Simulation summary

Q: What does HSE06+D3(BJ) give for VMoWReSe8 [Pmm2]?
A: The cell volume per atom is 18.2 Å3/atom.

Task: estimate the r2SCAN result for Au₂GeTe [R3̄m].
Answer: mean Bader charge on gold atoms -0.36 e, mean Bader charge on germanium atoms 0.54 e and mean Bader charge on tellurium atoms 0.17 e

Task: estimate the r2SCAN result for PuRu₂Si₂ [I4/mmm].
Answer: DOS at EF 0.45 per eV per atom

Q: What does r²SCAN+rVV10 give for the (10-10) surface of CdZnSe2 [P3m1] (ending in CdSe over ZnSe, from the bulk band edges)?
A: The CBM depth below vacuum is 4.47 eV.

Q: What does r2SCAN give for BaAu₂P₄ [Fddd]?
A: The 11 component of the elastic stiffness tensor in Voigt notation is 105 GPa, the 12 component of the elastic stiffness tensor in Voigt notation is 67.3 GPa, the 13 component of the elastic stiffness tensor in Voigt notation is 32.2 GPa, the 22 component of the elastic stiffness tensor in Voigt notation is 74.5 GPa, the 23 component of the elastic stiffness tensor in Voigt notation is 22.3 GPa and the 33 component of the elastic stiffness tensor in Voigt notation is 48.3 GPa.

Q: What does r2SCAN give for TaVAl₆ [Cmmm] (-2% biaxial strain in the (010) plane)?
A: The cell volume per atom is 14.5 Å3/atom.

Task: estimate the r²SCAN with HSE06 band edges result for a F_O center in MgPdPt₂O₆ [Cmmm] (site 4j at 0 0.15 0.5) (remark: further charges may be stable).
Answer: number of singly occupied orbitals in the +1 charge state 0.00, number of singly occupied orbitals in the 0 charge state 1 and number of singly occupied orbitals in the -1 charge state 2

Task: estimate the r²SCAN+rVV10 result for FrAgThS₃ [Cmcm].
Answer: cell volume per atom 29.1 Å3/atom

Task: estimate the r2SCAN result for K₃NaTe₂O₈ [P3̄m1].
Answer: electron band mass 0.60 m₀

Task: estimate the r²SCAN+U result for Y2AlCrO6 [P21/c].
Answer: mean-field transition temperature TMF 3.5 K and Curie–Weiss θ 0.57 K

Task: estimate the r2SCAN result for Cs2PdSe8 [I41/acd].
Answer: unit-cell parameter a 15.216 Å and unit cell dimension c 13.153 Å

Q: What does r2SCAN give for LaRh₂SnAs [P4/nmm]?
A: The As 4p PDOS at EF (states/eV/As atom) is 0.22.

Q: What does r2SCAN give for a V_N× center in RbB₄CN₃ [P6̄2m] (N-rich)?
A: The E_f is 6.83 eV.

Q: What does r2SCAN give for TbAl₂Si₂ [P3̄m1]?
A: The phonon cutoff energy is 48 meV.

Task: estimate the r²SCAN+rVV10 result for C₁₅H₁₉ClN₂OS [P1̄].
Answer: number of electrons in occupied 2p states per C atom 2.8, carbon 2p band centre (filled states only, valence band top at zero) -5.08 eV, number of electrons in occupied 1s states per H atom 0.7, hydrogen 1s band centre (filled states only, valence band top at zero) -5.38 eV, number of electrons in occupied 2p states per O atom 4.6 and oxygen 2p band centre (filled states only, valence band top at zero) -3.39 eV

Task: estimate the r²SCAN+U result for KMnAlO₄ [P2/m].
Answer: magnetization M 0.00 Bohr magnetons per atom

Task: estimate the HSE06+D3 result for La₃Ga₅O₁₂ [Ia3̄d].
Answer: high-frequency dielectric constant ε∞ 3.77, min. optical phonon freq. (Γ point) 86 cm⁻¹ and highest Γ-point phonon frequency including LO–TO splitting 728 cm⁻¹

Q: What does r2SCAN give for AcSnRuO6 [P-31c]?
A: The magnetization M is 0.00 Bohr magnetons per atom.

Q: What does r²SCAN+rVV10 give for CsRbPtS₂ [Imm2]?
A: The electron density-of-states effective mass is 3.8 m₀, the 300 K effective density of conduction-band states NC is 1.8e+20 cm⁻³, the energy offset of the second conduction band from the first is 1.54 eV, the effective mass of a hole (m*h) is 1.2 m₀, the density-of-states mass md* for holes is 1.4 m₀ and the 300 K effective density of valence-band states NV is 4e+19 cm⁻³.

Task: estimate the r²SCAN+rVV10 result for CaSn2Te3 [Immm].
Answer: me*[010] 0.050 m₀, conduction-band effective mass along a 0.81 m₀ and effective electron mass in the c direction 2.3 m₀

Task: estimate the HSE06 result for NiSc7I12 [R-3].
Answer: computed E_gap 0.93 eV

Task: estimate the PBEsol result for CsZn4SbTe3O16 [P-1].
Answer: computed E_gap 0.74 eV

Q: What does r2SCAN give for Cu2OF2 [Ibam]?
A: The cell volume per atom is 11.0 Å3/atom.

Task: estimate the r2SCAN result for Mg₆In₂N [Fm3̄m].
Answer: cell volume per atom 19.2 Å3/atom

Q: What does a learned potential give for melt-quenched amorphous 71.2SiO₂-22.7Y₂O₃-6.1TiO₂ (mol%)?
A: The mass density (ρ) is 3.420 g/cm3, the atomic number density ρ0 is 71.927 atoms/nm³ and the cation coordination number (average) is 4.997.

Task: estimate the r²SCAN+U result for Sr3TiMoO7 [Imm2].
Answer: B 154 GPa

Task: estimate the HSEsol result for Sr₂ScAg₃ [P4/mmm].
Answer: elastic constant C33 76.25 GPa, elastic constant C44 19.40 GPa, Poisson's ratio (Hill) 0.306, polycrystalline longitudinal sound velocity 3.387 km s⁻¹, vt (polycrystal) 1.792 km s⁻¹ and Debye temperature from elastic wave velocities 202.8 K

Task: estimate the PBEsol result for half-Heusler NaZnSb [F4̄3m].
Answer: cell volume per atom 22.7 Å3/atom
When NaZnSb (P4/nmm) is measured, the volume is 24.61 Å³/atom (diffraction).

Q: What does r²SCAN+U shifted to the HSE06 gap give for VO₂ [P1]?
A: The n (λ = 589 nm, E at 36° to c) is 3.19, the index of refraction at 589 nm along a principal axis tilted 30° from a is 3.57 and the refractive index at 589 nm in a direction 25° from the b axis is 3.63.

Q: What does PBEsol give for Co3Ru [P-6m2]?
A: The computed E_gap is 0.00 eV.

Task: estimate the r2SCAN result for SrAu₂In₂ [I4/mmm].
Answer: ε2^inter(3 eV) 7.7 and ε2^inter(5 eV) 5.5

Q: What does evGW0@r²SCAN give for MgCdS₂ [P3m1]?
A: The computed minimum vertical band gap is 3.642 eV.